{"formula": "MoWO6", "sg": "P4mm", "xc": "PBE", "lowest optical phonon at the zone centre (negative if imaginary) [cm⁻¹]": -282.1}
{"formula": "marcasite-type FeSe2", "case": "uniaxial strain ∥ [001]: -2%", "xc": "PBEsol", "lowest optical phonon at the zone centre (negative if imaginary) [cm⁻¹]": 147.8, "mean lattice thermal conductivity at 300 K [W/(m K)]": 31.30, "mean lattice thermal conductivity at 300 K with a single isotope of each element [W/(m K)]": 37.06, "measured": "unstrained FeSe2 (Pnnm): thermal conductivity = 7.96 W/(m K) (polycrystal, 99.7% dense, 300 K, less the electrons' part, laser flash)"}
{"formula": "zinc-blende BP", "case": "uniaxial strain ∥ [110]: -1.5%", "xc": "PBEsol", "lowest optical phonon at the zone centre (negative if imaginary) [cm⁻¹]": 811.4, "mean lattice thermal conductivity at 300 K [W/(m K)]": 535.8, "mean lattice thermal conductivity at 300 K with a single isotope of each element [W/(m K)]": 604.2, "measured": "unstrained BP (zincblende, F-43m): thermal conductivity = 4.6 W/(cm K), or 460 W/(m K)"}
{"formula": "LiAlSi", "sg": "F-43m", "case": "+1% biaxial strain in the (110) plane", "xc": "PBEsol+D3(BJ)", "lowest optical phonon at the zone centre (negative if imaginary) [cm⁻¹]": 351.8}
{"formula": "AlB2-type TaB2", "sg": "P6/mmm", "xc": "PBE", "lowest optical phonon at the zone centre (negative if imaginary) [cm⁻¹]": 402.5}
{"formula": "tetragonal WMoC", "sg": "I-4m2", "xc": "r2SCAN", "lowest optical phonon at the zone centre (negative if imaginary) [cm⁻¹]": 128.0}
{"formula": "Lu", "sg": "P63/mmc", "case": "+2% biaxial strain in the (0001) plane", "xc": "MACE-MPA-0 (machine-learned potential)", "lowest optical phonon at the zone centre (negative if imaginary) [cm⁻¹]": 54.37}
{"formula": "rhombohedral RbO3F", "sg": "R3m", "xc": "SevenNet-l3i5+D3(BJ) (machine-learned potential)", "lowest optical phonon at the zone centre (negative if imaginary) [cm⁻¹]": -116.7}